PtMn2S6 (No. 12) | r2SCAN+rVV10 | rms displacement at 298 K (Mn, a): 0.093 Å | rms displacement at 298 K (Mn, b): 0.075 Å | rms displacement at 298 K (Mn, c): 0.092 Å | rms displacement at 298 K (Pt, a): 0.086 Å | rms displacement at 298 K (Pt, b): 0.062 Å | rms displacement at 298 K (Pt, c): 0.078 Å
Pt2ZrSe6 (No. 12), -1.2% isotropic strain within the (001) plane | HSE06+D3 | theoretical band gap: 1.13 eV
BaAgAu2In (I-4m2) | r²SCAN | interband ε2 (0.5 eV): 59 | interband ε2 (0.75 eV): 46 | interband ε2 (1 eV): 35 | interband ε2 (1.25 eV): 28 | interband ε2 (1.5 eV): 19 | interband ε2 (2 eV): 10
non-crystalline Se0.53S0.24Ge0.23 | r2SCAN+rVV10 (remark: a learned potential made the glass; this method failed its lab check; its conductivities tend to be low) | Allen-Feldman thermal conductivity (600 K): 0.133 W/(m K)
CaLa2Zn4Si4 (Immm) | r²SCAN | elastic constant (C44): 61.3 GPa | elastic constant (C55): 68.2 GPa | elastic constant (C66): 51.5 GPa
La3Ni7Pd2 (R-3m) | r²SCAN | resistivity times mean free path along worst axis: 30.1 ×10⁻¹⁶ Ω m²
PdRh2Si2 (No. 127) | SevenNet-0 (machine-learned potential) | energy of formation: -0.76 eV per atom
Zn2SrO3 (No. 65) | HSE (remark: doubtful) | hole mass (harmonic mean over directions): 0.841 m_e
Na6ZrO5 (I4mm) | r2SCAN + spin-orbit coupling | valence spin splitting: 0.00 meV | conduction spin splitting: 0.00 meV
Zn3Co2Zr3 (No. 189) | r²SCAN | mean Bader charge (Zr): 1.40 e | mean Bader charge (Co): -1.30 e | mean Bader charge (Zn): -0.53 e
Na2TeI6 (P-31m) | vdW-DF3-opt1 | volume: 38.3 Å³ per atom
magnesium metaniobate (MgNb2O6) (No. 38) | GGA-PBEsol | volume: 17.0 Å³ per atom [lab value: MgNb2O6 (Pbcn): volume = 11.31 Å³/atom (diffraction)]